Computed values

| formula | symmetry | case | measured | functional | result |
|---|---|---|---|---|---|
| GaCdZnLiSe₄ | I4̄ | +1.5% isotropic strain within the (110) plane | - | HSE | me* 0.17 m0 |
| Dy₂Ni₃Si₅ (dysprosium nickel silicide) | Ibam | - | - | r²SCAN | atomic volume 14.8 Å3/atom |
| AgCuCdSiS4 | I-4 | - | - | r²SCAN | wavenumber of the most intense infrared band 476 1/cm; intensity of the strongest IR band 1248 km/mol; combined IR intensity of all vibrational modes 2470 km/mol; highest polar LO phonon frequency 523 1/cm |
| BaAl₂O₇B₂ | R32 | - | optical gap 6.19 eV | HSE | calculated minimum direct energy gap 6.43 eV; calculated band gap including spin-orbit coupling 6.38 eV |